We ran a learned potential, quasi-harmonic to first order, on a structure that the potential relaxed and DFT didn't on Cs₄MnZr₂Cl₁₂ in R3̄m and found that its average linear thermal expansion coefficient at 300 K (machine-learning potential) is 44.7 10⁻⁶/K, its mean Grüneisen constant at 300 K using a machine-learned force field is 1.55, its (∂P/∂T)_V at 300 K from a machine-learned interatomic potential is 2.10 MPa/K, its linear thermal expansion coefficient along the a axis at 300 K from a machine-learning potential is 49.3 10⁻⁶/K, its linear thermal expansion coefficient along the b axis at 300 K from a machine-learned potential is 49.3 10⁻⁶/K and its αc (300 K, MLIP) is 35.5 10⁻⁶/K.
We ran DFT (r2SCAN) on SrTh₂N₂F₄ in P4/nmm and found that its calculated band gap Eg is 3.19 eV.
We ran hybrid DFT (HSE06) on GeB₂O₅ in Pna2₁ and found that its calculated band gap Eg is 7.18 eV.
We ran DFT (r2SCAN) on SrCaSn in Pnma and found that its K0 is 32 GPa.
When KMgSb in P4/nmm is calculated with PET-OMAD-S (machine-learned potential), the K0 is 23 GPa.
We ran r²SCAN, from the optical spectrum on SrPtN in P4/mmm and found that its free-carrier plasma energy is 5.37 eV.
We ran r²SCAN+rVV10 on In3SbTe2 in P-3m1 and found that its cell volume per atom is 28.9 Å^3/atom.
When CaHfS2 in P63/mmc is calculated with DFT (r2SCAN), the calculated minimum direct energy gap is 0.43 eV.
When CaZn2P2 in P-3m1 is calculated with DFT (r2SCAN) (remark: without LO-TO splitting), the highest Γ-point phonon frequency is 303 cm-1.
We ran GW (G0W0 from r²SCAN) on fergusonite LaNbO4 in C2/c (start: r²SCAN) and found that its calculated band gap Eg is 5.83 eV. As measured, LaNbO4 (C2/c) has an optical gap of 4.35 eV (from a fit that allows for excitons, at an unstated temperature, by diffuse reflectance, on a powder).
We ran PET-OMAD-S (machine-learned potential) on CuAu-ordered Ga2AsP in P-4m2 and found that its K0 is 72 GPa.
We ran DFT (PBEsol) on L21 HfNi₂Sn and found that its cell volume per atom is 14.8 Å^3/atom. Experimentally, it has a volume of 15.19 Å³/atom (diffraction).
We ran r²SCAN+rVV10 on aluminum monosulfide in R3m and found that its Fröhlich coupling constant for electrons is 0.55, its binding energy of the large electron polaron is 30.3 meV, its static relative permittivity εs entering the polaron model is 7.2 and its average LO phonon energy is 55 meV.
We ran r²SCAN+U on V₄Si₂O₁₁ in P1 and found that its decomposition energy (negative if stable) is 40 meV per atom.
When wurtz-stannite AgCd₂GaSe₄ in Pmn2₁ is calculated with r²SCAN+rVV10, the effective mass of electrons is 0.11 m_e.
We ran DFT (PBEsol) on ReP₂ in P6₃/mmc (remark: without LO-TO splitting) and found that its highest Γ-point phonon frequency is 423 cm-1.
We ran DFT (r2SCAN) on HfNi6Be6 in C2/m and found that its net magnetization is 0.00 μ_B/atom.
When Zr2FeP2 in P63mc is calculated with r²SCAN+rVV10, the enthalpy of formation is -1.18 eV/atom.
When AlB2-type TiB2 in P6/mmm (+2% biaxial strain in the (0001) plane, other dimensions held) is calculated with DFT (r2SCAN), the electronic DOS in a window of about ±0.2 eV centered on the Fermi energy is 0.130 states/eV per atom, the Drude plasma energy ħω_p averaged over directions is 3.406 eV, the in-plane Drude plasma frequency is 3.487 eV, the intraband plasma energy for polarisation parallel to the c axis is 3.237 eV, the direction-averaged ρλ is 25.40 10⁻¹⁶ Ω m² and the ρ0λ within the basal plane is 24.11 10⁻¹⁶ Ω m².
We ran DFT (r2SCAN) on lead(II) oxide in P4/nmm and found that its density ρ is 8.74 g/cm^3, its decomposition energy (negative if stable) is -196 meV per atom and its E_coh is 4.08 eV/atom. Experiment gives it a density of 9.35 g/cm³ (litharge (tetragonal)) and a cohesive energy of 3.4214 eV per atom (red, 0 K).
When Al₃Ag in P4/mmm (fixed Ru₃Ag cell) is calculated with DFT (r2SCAN), the direction-averaged ρλ is 7.921 10⁻¹⁶ Ω m², the ρ0λ within the basal plane is 6.913 10⁻¹⁶ Ω m², the ρλ figure of merit for c-axis transport is 11.18 10⁻¹⁶ Ω m², the Voigt-Reuss-Hill Poisson ratio ν_VRH is 0.318, the vL (polycrystal) is 6.830 km s⁻¹ and the S-wave velocity of the polycrystalline material is 3.528 km s⁻¹.
When Ba(OH)₂·3H₂O in Pm is calculated with r²SCAN+rVV10, the cell volume per atom is 8.3 Å^3/atom. As measured, BaH8O5 (Pnma) has a volume of 9.28 Å³/atom (diffraction).
When PtTiS₄ in P3̄m1 (temperature: 300) is calculated with Boltzmann equation in PET-MAD, on a structure that the potential relaxed and DFT didn't, the relative coherence contribution to the lattice thermal conductivity at 300 K (BTE, machine-learned potential) is 1 %, the MLIP-BTE ratio of four-phonon to total scattering for heat-conducting modes at T = 300 K is 11 % and the phonon mean-free-path at a normalised accumulated thermal conductivity of 0.5 at 300 K (Peierls–Boltzmann equation, ML interatomic potential) is 131.5 nm.
We ran DFT (PBEsol) on copper (at 6 GPa) and found that its K0 is 195 GPa. Measurements on Cu (Fm-3m) at ambient pressure find a bulk modulus of 140 GPa (cold-drawn).
We ran DFT (PBE) on aluminum arsenate in P2₁/c and found that its density ρ is 4.91 g/cm^3 and its E_coh is 5.06 eV/atom. When AlAsO4 (trigonal, P3121) is measured, the density is 3.359 g/cm³.
We ran r²SCAN+rVV10 on Mg₂TiSiO₆ in R3 (at 9 GPa) and found that its calculated band gap Eg is 4.00 eV.
When antifluorite Mg2Sn in Fm-3m is calculated with r²SCAN+rVV10, the G-modulus is 37 GPa and the Young's modulus E is 88 GPa. Experiment gives it a shear modulus of 34.2 GPa (Voigt average from measured stiffnesses).
When Ni2Mn3F10 in C2/m is calculated with r²SCAN+U, the calculated minimum direct energy gap is 3.78 eV.
We ran r²SCAN+D3 on BiHgS₂Cl in Pnma and found that its cell volume per atom is 24.0 Å^3/atom.
We ran PET-OMAD-S (machine-learned potential) on indium(I) iodide in Cmcm (at 3 GPa) (remark: without LO-TO splitting) and found that its highest Γ-point phonon frequency is 115 cm-1.
When CdCu₃Sn₂O₈ in Imm2 is calculated with MACE-MPA-0 (machine-learned potential), the frequency of the lowest Γ-point optical mode (negative values denote imaginary frequencies) is 39.95 cm-1.
When YPd₂Al₃ in P6/mmm is calculated with DFT (PBE), the net magnetization is 0.00 μ_B/atom.